Simulation summary

At the HSE06 level, ScCsO2 [P63/mmc, No. 194] shows a computed band gap of 3.8 eV.

At the r2SCAN+rVV10 level, V2PdTe6 [C2/m, No. 12] shows a sizes of spin moments (with spin-orbit coupling, V) of 1.79 μB.

At the r²SCAN level, Zn4Au4Pd3 [Immm, No. 71] shows a states at the Fermi level per eV per atom of its element (Pd 4d) of 0.18, a states at the Fermi level per eV per atom of its element (Au 5d) of 0.069 and a states at the Fermi level per eV per atom of its element (Zn 3d) of 0.007.

At the r2SCAN+U level, CrGaO3 [C2/c, No. 15] shows an elastic constant (C11) of 282 GPa, an elastic constant (C12) of 138 GPa, an elastic constant (C13) of 129 GPa, an elastic constant (C22) of 310 GPa, an elastic constant (C23) of 137 GPa and an elastic constant (C33) of 338 GPa.

At the r²SCAN level, Rh2PdZnO6 [Cmmm, No. 65] shows a states at the Fermi level of 0.51 per eV per atom.

At the HSE06 with r2SCAN's spin-orbit shift level, SnSe2 on Mo0.25W0.75Te2 (remark: unreliable, as it has next to no gap) shows a computed lower sheet's gap of 1.223 eV and a computed upper sheet's gap of 1.452 eV.

According to r2SCAN with the coupling to phonons, Ru6CaP4 [P-6m2, No. 187] has a Sommerfeld coefficient γ in r2SCAN, with any correction for spin-orbit coupling of 13.71 mJ/(mol K²).

At the r2SCAN+rVV10 level, TiCu2Ag2S4 [I-42m, No. 121] shows a shear modulus of 21 GPa and a Young's modulus of 57 GPa.

At the r²SCAN level, Tutton salt Tl2Mg(SeO4)2·6H2O shows a mean Bader charge (Tl) of 0.85 e, a mean Bader charge (Mg) of 1.78 e, a mean Bader charge (H) of 0.64 e, a mean Bader charge (Se) of 2.94 e and a mean Bader charge (O) of -1.22 e.

At the r²SCAN level, Zn3Cu2Ca2 [C2/m, No. 12] shows a reflectance (450 nm) of 56 %, a reflectance (550 nm) of 63 %, a reflectance (633 nm) of 71 % and a reflectance (650 nm) of 72 %.

At the PET-MAD-S 1.6 (machine-learned potential) level, L12 Rh3V (uniaxial [001] strain of -2.4%) shows a volume of 13 Å³/atom. In experiments on unstrained Rh3V (Pm-3m), the volume is 13.55 Å³/atom (diffraction).

At the r2SCAN+rVV10 shifted to the HSE06 gap level, Rb2NaPBr6 [Fm-3m] shows a refractive index at long wavelengths of 2.07, an electronic permittivity of 4.28, a refractive index at 589 nm of 2.22, a Abbe number of 8.1, an onset of direct absorption at 1 per μm of 3.06 eV and a computed onset above band gap of 0.27 eV.

At the r2SCAN+U level, CrSn2V3P6O24 [P1, No. 1] shows an elastic constant (C11) of 101 GPa, an elastic constant (C12) of 10.4 GPa, an elastic constant (C13) of 44.4 GPa, an elastic constant (C22) of 96.9 GPa, an elastic constant (C23) of 39.0 GPa and an elastic constant (C33) of 123 GPa.

According to r2SCAN+DMFT at 600 K with a fixed double counting, GaCo3Nb2 [P63/mmc, No. 194] has a magnetic ions' share of the states at the poorer edge of the gap by DMFT, taken as 0 if there is no gap or a wide band sets it of 0.00 % and a mean lasting moment of the Co atoms by DMFT of 0.28 μB.

According to r²SCAN, Ni5Y2Si3 [Ibam, No. 72] has a shear modulus of 47 GPa and a Young's modulus of 127 GPa.

At the r2SCAN+rVV10 level, Ba2P [R-3m] shows a shear modulus of 7 GPa and a Young's modulus of 17 GPa.